When hole-type charge carriers in tetragonal BaBi2Nb2O9 (I4/mmm, No. 139) is calculated with HSE06 with spin–orbit coupling, the thermopower S with 1e+18 carriers/cm³ at 900 K is 769 μV/K, the thermopower S with 1e+19 carriers/cm³ at 900 K is 571 μV/K, the thermopower S with 1e+20 carriers/cm³ at 900 K is 373 μV/K and the thermopower S with 1e+21 carriers/cm³ at 900 K is 183 μV/K.
We ran r²SCAN on Ge_Si substitutional defect at the Si(111)-SiO2 interface, graded-interface model (1.95×10¹⁴ per cm²) (remark: an idealized interface; this method failed its lab check) and found that its interface segregation energy E_seg with respect to bulk Si is -0.04 eV and its dopant-induced potential step at the SiO2/Si interface (positive when SiO2 bands rise relative to Si) is -0.02 eV.
We ran SCAN on neutral V(Ga) (next to 1 As and 3 P) in monoclinic Ga6P5As (P2, No. 3) (24-atom cell, from the pure elements) (remark: doubtful: it includes the strain energy of another functional's geometry) and found that its energy of formation is 4.21 eV.
We ran r²SCAN on tetragonal AgCu2PS4 (I-42m, No. 121) and found that its mean on-site interatomic force constant (IFC) for Ag is 49 N/m, its mean on-site interatomic force constant (IFC) for Cu is 58 N/m, its mean on-site interatomic force constant (IFC) for P is 298 N/m and its mean on-site interatomic force constant (IFC) for S is 157 N/m.
When B11 TiAg (P4/nmm, No. 129) is calculated with BEEF-vdW, the unit-cell edge length a is 2.929 Å and the c lattice constant is 8.319 Å. Experiment gives it a = 2.903 Å.
When rhombohedral PdO2 (R-3m, No. 166) (at 600 K) is calculated with r2SCAN+rVV10, the wavenumber below which vibrational modes carry 50% of the heat current is 139 1/cm and the wavenumber below which vibrational modes carry 90% of the heat current is 251 1/cm.
We ran DD-RSH-CAM on Li(Mg) in orthorhombic MgCd3O4 (Pmmm, No. 47) (remark: further charges may be stable) and found that its (1−/1+) CTL above the VBM is 0.72 eV and its (1−/1+) CTL below the CBM is 1.36 eV.
When monoclinic Ni2B (C2/m, No. 12) is calculated with GGA-PBEsol, the E_form is -0.33 eV atom⁻¹. In the lab, Ni2B (tetragonal, I4/mcm) shows a formation enthalpy of -63.8 kJ/mol (298 K).
When a-GaGeTe (atomic ratio Ga:Ge:Te = 30:37:33) is calculated with r2SCAN with HSE06's shift (remark: a learned potential made the glass), the real part of the refractive index at 1550 nm is 4.260.
When orthorhombic Sr2ZnGa3 (Fmmm, No. 69) is calculated with r²SCAN, the Im ε_inter at ħω = 3 eV is 11 and the Im ε_inter at ħω = 5 eV is 6.0.
We ran r2SCAN+U on NiTeO4 (P21/c) (remark: without LO-TO splitting) and found that its maximum zone-center phonon frequency (no LO-TO splitting) is 767 1/cm.
When C20H16Cl4 (P-1) is calculated with r2SCAN+rVV10, the CBM effective mass is 7.50 m_e.
When orthorhombic Rb8AgAuBr6 (Immm, No. 71) is calculated with GGA-PBEsol (remark: doubtful), the hole effective mass (harmonic mean over directions) is 2.027 m_e.
We ran r2SCAN+rVV10 on rhombohedral Sn2Te3 (R-3m, No. 166) (+2.4% biaxial strain in the (0001) plane) and found that its unit-cell edge length a is 4.333 Å, its c lattice constant is 29.78 Å, its density ρ is 6.379 g/cm3, its avg. NN distance rNN is 3.016 Å, its shortest center-to-vertex distance in the Sn coordination polyhedron is 2.983 Å and its longest Sn–neighbour distance in the first coordination sphere is 3.151 Å.
When monoclinic Cs3Gd(PO4)2 (P21, No. 4) is calculated with r²SCAN, the incompressibility is 40 GPa.
When cubic MgScCu2 (Fm-3m, No. 225) (+1% biaxial strain in the (111) plane) is calculated with HSE, the lowest optical-branch frequency at the BZ center (negative for an imaginary mode) is 85.35 1/cm.